DFT results

When substitutional gold on the cadmium site (site 3 of 5) in MgCd5S4Te2 (Cm) (1 in 15) is calculated with DFT-PBEsol (remark: doubtful), the substitution energy is 1.60 eV.
We ran DFT-HSE06 on the vacancy-hydrogen pair (V_Ga–H_i) in beta-gallium sesquioxide (C2/m) (remark: v_Ga–H_i can rearrange into a lower defect) and found that its transition level above valence band (-1/-2) is 2.13 eV and its transition level below conduction band (-1/-2) is 2.05 eV.
When Pt2Si3 (C2/c) (no spin) is calculated with DFT-r2SCAN, the volume is 16.0 Å³ per atom.
When BaLaY3Si3O13 (P2_1) is calculated with Boltzmann equation in the hybrid HSE06, the share of the lattice thermal conductivity that is tunnelling between modes at 300 K by the Boltzmann equation in HSE06 is 37.24 %, the ratio of the best direction's lattice thermal conductivity to the worst's at 300 K by the Boltzmann equation in HSE06 is 1.15, the lattice thermal conductivity in its worst direction at 300 K by the Boltzmann equation in HSE06 is 1.27 W/(m K), the mean width of the phonons, as a share of their frequency, in HSE06 at 300 K is 3.0 % and the mean lattice thermal conductivity at 300 K by the Boltzmann equation in HSE06 is 1.38 W/(m K).
Experiment gives K2O (Fm-3m) a volume of 22.22 Å³/atom (diffraction). We ran DFT-r2SCAN on dipotassium monoxide (P4_2/mnm) and found that its volume is 25.7 Å³ per atom.
When substitutional nickel on the zinc site in Zn2VN3 (Cmc2_1) (in equilibrium with the phases into which the crystal would decompose) is calculated with r2SCAN with HSE06 band edges (remark: further charges may be stable), the formation energy with Fermi level at valence band top (charge +2) is 1.97 eV, the formation energy with Fermi level at valence band top (charge +1) is 1.47 eV, the formation energy with Fermi level at valence band top (charge 0) is 2.43 eV, the formation energy with Fermi level at valence band top (charge -1) is 4.50 eV and the formation energy with Fermi level at valence band top (charge -2) is 7.10 eV.
We ran DFT-r2SCAN on the inner-shell 3d electrons of Mo atoms in Gd2MoO6 (C2/c) (reference: molybdenum, in space group 229) and found that its binding energy from the valence band top is 230.80 eV, its binding energy shift is 2.90 eV, its initial state part of the shift is 1.31 eV and its screening part of the shift is 1.59 eV.
When a native oxygen interstitial in beta-beryllium monoxide (in the growth that favours it most) is calculated with r2SCAN with HSE06 band edges, the formation energy with Fermi level in mid gap is 4.31 eV.